Measurements on Se0.5Te0.5 (alloy, P3121) find an optical gap of 0.75 eV (approximate, nominal composition, optical absorption). With G0W0 with spin-orbit coupling, we obtain for TeSe (space group P1) a theoretical band gap of 0.83 eV.

Calculations on a disordered solid solution of Fe0.25Ga0.75As (space group F-43m) with HSE06 yield a theoretical band gap of 0.95 eV.

With HSE06, we obtain for ordered SnTe0.875Se0.125 (space group R3m) a theoretical band gap of 0.00 eV.

Calculations on Fr2PuI6 (space group Fm-3m) with HSE06 yield a theoretical band gap of 1.27 eV.

Calculations on FeCd2Ag (space group P4/mmm) (+2% biaxial strain in the (001) plane) with HSE12s yield a theoretical band gap of 0.00 eV.

As measured, unstrained PtGe (Pnma) has a band gap of 0 eV (a metal, no gap). Calculations on PtGe (space group P63/mmc) (on the lattice of NiGe) with TASK yield a theoretical band gap of 0.00 eV.

With HSE06, we obtain for BiUSe4 (space group C2/m) a theoretical band gap of 1.68 eV.

Calculations on ordered ScHf0.75Zr0.25IrCo (space group P-43m) with r2SCAN yield a theoretical band gap of 0.00 eV.

Calculations on NaMgNpCl6 (space group P-31c) with r2SCAN+rVV10 yield a theoretical band gap of 1.99 eV.

Calculations on YMg2Ge (space group P4/mmm) with r2SCAN yield a theoretical band gap of 0.00 eV.

With HSE06, we obtain for K3Lu(PO4)2 (potassium lutetium double phosphate) (space group P-3) a theoretical band gap of 6.87 eV.

With HSE06, we obtain for CuNpTiS4 (space group Imma) a theoretical band gap of 0.00 eV.